Calculations on DyAl(BO<sub>3</sub>)<sub>2</sub> [C2] with r2SCAN+rVV10 (remark: 4f moments left out) yield a magnetization M of 0.00 Bohr magnetons per atom.
With PBEsol, quasi-harmonic to first order, we obtain for Zn7Al [Fm-3m] an orientationally averaged linear TEC α at T = 300 K (GGA-PBEsol) of 26.4 ppm/K and a Grüneisen γ (PBEsol, 300 K) of 2.41.
Calculations on rock-salt RbBr [Fm-3m] (at 1.5 GPa) with PET-OMAD-S (machine-learned potential) yield a mean atomic volume of 36.7 Å³ per atom. In the lab, RbBr (Fm-3m) at ambient pressure shows a volume of 40.65 Å³/atom (diffraction).
With DFT-LDA, we obtain for In<sub>2</sub>BPAs<sub>2</sub> [I-4m2] an enthalpy of formation of 0.10 eV atom⁻¹.
Calculations on spinel MgRh<sub>2</sub>O<sub>4</sub> (temperature: 300) with r2SCAN meta-GGA yield a highest principal lattice thermal conductivity (LTC) at 300 K from an r2SCAN phonon BTE calculation of 55.93 W/m·K, an isotope-pure κ<sub>ph</sub> at T = 300 K, averaged over directions (BTE, r2SCAN) of 56.22 W/m·K, a four-phonon (4ph) share of scattering among the phonons responsible for heat transport at 300 K from the Peierls–Boltzmann equation in r2SCAN of 3 % and a MFP below which phonons contribute 50% of κ<sub>lat</sub> at 300 K (r²SCAN, BTE) of 206.2 nm.
Calculations on MgZn2O3 [Cm] (+1.5% biaxial strain in the (001) plane, other dimensions held) with DFT-LDA yield an average nearest-neighbor distance of 1.964 angstrom, a d<sub>min</sub>(Mg–first shell) of 1.962 angstrom and a maximum first-shell Mg–neighbour separation r<sub>max</sub> of 1.976 angstrom.
Calculations on wurtzite SiC (+1% (0001) biaxial strain) with PBEsol+D3(BJ) yield a mean atomic volume of 10.5 Å³ per atom. In the lab, unstrained SiC (P63mc) shows a volume of 10.34 Å³/atom (diffraction).
Calculations on L12 Pd<sub>3</sub>Au [Pm-3m] with isotropic Eliashberg theory in PBEsol yield an isotropic Migdal–Eliashberg critical temperature of 0.0 K.
With DFT (PBE), we obtain for wurtzite CuCl ([1-100] axis strained by +2%, remaining dimensions unchanged) a frequency of the lowest Γ-point optical mode (negative values denote imaginary frequencies) of 35.44 cm^-1.
Calculations on LiPd<sub>2</sub>Be [Fm-3m] with r2SCAN meta-GGA yield a calculated bandgap of 0.00 eV.
Calculations on Cs<sub>3</sub>MgCl<sub>5</sub> [I4/mcm] with r2SCAN+rVV10 yield a ρ of 3.28 g/cc, an E<sub>compound</sub> − E<sub>competing</sub> phases of 17 meV per atom and a cohesion energy of 3.52 eV atom⁻¹.
With DFT (PBE), we obtain for Lu2InGaO6 [P-6m2] a hole eff. mass (directional harmonic avg.) of 1.186 mₑ.
Calculations on In<sub>2</sub>AlAs<sub>3</sub> [I-4m2] (-2% strain applied along the [110] axis) with DFT (PBEsol) yield a calculated minimum vertical band gap of 0.211 eV.
With DFT (PBEsol), we obtain for MgGeN2 [P3m1] (-0.8% biaxial strain in the (0001) plane) a frequency of the lowest Γ-point optical mode (negative values denote imaginary frequencies) of 151.5 cm^-1, a direction-averaged lattice contribution to the thermal conductivity at 300 K of 59.31 W/m·K, a lattice thermal conductivity perpendicular to the c axis at 300 K of 68.35 W/m·K, a c-axis lattice thermal conductivity at 300 K of 41.22 W/m·K and an isotopically pure lattice thermal conductivity κ<sub>pure</sub> at 300 K, averaged over x, y and z of 66.99 W/m·K.
Calculations on alpha-cristobalite GeO<sub>2</sub> [P4<sub>1</sub>2<sub>1</sub>2] with mBJ yield a calculated bandgap of 6.06 eV. As measured, GeO2 (rutile, P42/mnm) has an optical gap of 5.35 eV (direct-allowed transition).
With r2SCAN+rVV10, we obtain for Tl<sub>4</sub>Ba<sub>3</sub>Se<sub>5</sub> [R-3m] an enthalpy of formation of -1.39 eV atom⁻¹.
Calculations on K<sub>2</sub>Mo<sub>3</sub>O<sub>10</sub> [C2/c] with r2SCAN+rVV10 yield a mean atomic volume of 15.7 Å³ per atom. Experiment gives it a volume of 16.02 Å³/atom (diffraction).
Calculations on IrF9 [R-3] with DFT (PBE) yield a ρ of 2.03 g/cc, an E<sub>compound</sub> − E<sub>competing</sub> phases of 281 meV per atom and a cohesion energy of 2.55 eV atom⁻¹.
Calculations on the (10-10) face of MgZnO<sub>2</sub> [R-3m] (4.4-Å-thick slab) with MACE-MPA-0+D3(BJ) (machine-learned potential) yield a specific surface energy of 2.30 J/m^2.
With r2SCAN meta-GGA, we obtain for RuO2 [P42/mnm] (+2.25% uniaxial strain along [110]) a density of electronic states g(E) within roughly 0.2 eV on either side of the Fermi level of 0.523 states/eV per atom, a Drude ħω_p (rms average over x, y and z) of 3.479 eV, an orientationally averaged ρλ figure of merit of 13.02 10⁻¹⁶ Ω m², an E<sub>strained</sub> − E<sub>unstrained</sub> of 7.203 meV per atom and a uniaxial tensile stress (negative in compression) of 9.750 GPa. As measured, unstrained RuO2 (P42/mnm) has a plasma energy of 5.22 eV (Drude term of Drude-Lorentz fit, bulk).
With DFT (PBE), we obtain for Ni2In3 [P-3m1] a ρ of 8.40 g/cc, an E<sub>compound</sub> − E<sub>competing</sub> phases of 0 meV per atom, a cohesion energy of 3.45 eV atom⁻¹ and an electronic DOS g(E<sub>F</sub>) of 0.36 per eV per atom.
Calculations on YNiSb [F-43m] (+3% uniaxial strain along [001]) with DFT-LDA yield a calculated minimum vertical band gap of 1.199 eV.
With HSE06 hybrid DFT, we obtain for CsZnCl3 [R3m] a calculated bandgap of 4.89 eV.
With DFT (PBEsol), we obtain for AlB<sub>2</sub> [P6/mmm] a density of electronic states g(E) within roughly 0.4 eV on either side of the Fermi level of 0.123 states/eV per atom, a modulus of rigidity (Hill average) of 125.5 GPa, a Hill-averaged Young's modulus of 308.5 GPa, a single-crystal elastic constant C11 of 567.0 GPa, a single-crystal elastic constant C12 of 98.07 GPa and a single-crystal elastic constant C13 of 5.25 GPa. In experiments on AlB2 (P6/mmm), the Young's modulus is 500 GPa (platelet).
Calculations on Rb<sub>3</sub>NaMg<sub>4</sub>F<sub>12</sub> [Im-3m] (+0.75% (111) biaxial strain) with PET-OMat-S (machine-learned potential) yield a mean atomic volume of 13.8 Å³ per atom.
Calculations on brannerite-type ZnV<sub>2</sub>O<sub>6</sub> with r2SCAN meta-GGA yield a mean atomic volume of 11.1 Å³ per atom. When ZnV2O6 (C2) is measured, the volume is 11.07 Å³/atom (diffraction).
With SevenNet-0+D3(BJ) (machine-learned potential), we obtain for Ta2O5 [Pmmn] (+1.5% biaxial strain in the (100) plane, other dimensions held) (remark: doubtful) an E<sub>strained</sub> − E<sub>unstrained</sub> of 8.494 meV per atom and an average in-plane stress (σ<sub>xx</sub> + σ<sub>yy</sub>)/2 (tensile > 0) of 5.984 GPa.
With r2SCAN meta-GGA, we obtain for Tl2HgHfSe4 [C2/c] a ρ of 8.20 g/cc, an E<sub>compound</sub> − E<sub>competing</sub> phases of 45 meV per atom and a cohesion energy of 3.44 eV atom⁻¹.
With r2SCAN+rVV10, we obtain for LiSn<sub>3</sub> [I4/mmm] a modulus of elasticity in shear of 9 GPa and a modulus of elasticity of 26 GPa.
Calculations on the (010) surface of W2MoGeSi5 [Cm] (4.6 Å film) with r2SCAN meta-GGA yield an E<sub>vac</sub> − E<sub>F</sub> of 4.56 eV.
With optB86b-vdW, we obtain for Ga<sub>2</sub>SnCl<sub>8</sub> [C2/m] an enthalpy of formation of -1.25 eV atom⁻¹.
With PBEsol, quasi-harmonic to first order, we obtain for RbBiMgPdO<sub>6</sub> [P312] an orientationally averaged linear TEC α at T = 300 K (GGA-PBEsol) of 16.2 ppm/K, a Grüneisen γ (PBEsol, 300 K) of 0.93, a PBEsol thermal pressure coefficient at 300 K of 1.75 MPa/K, an a-axis thermal expansion coefficient at 300 K (PBEsol) of 7.7 ppm/K, a CTE along b at 300 K (PBEsol) of 7.7 ppm/K and a PBEsol thermal expansion coefficient of lattice parameter c at T = 300 K of 33.0 ppm/K.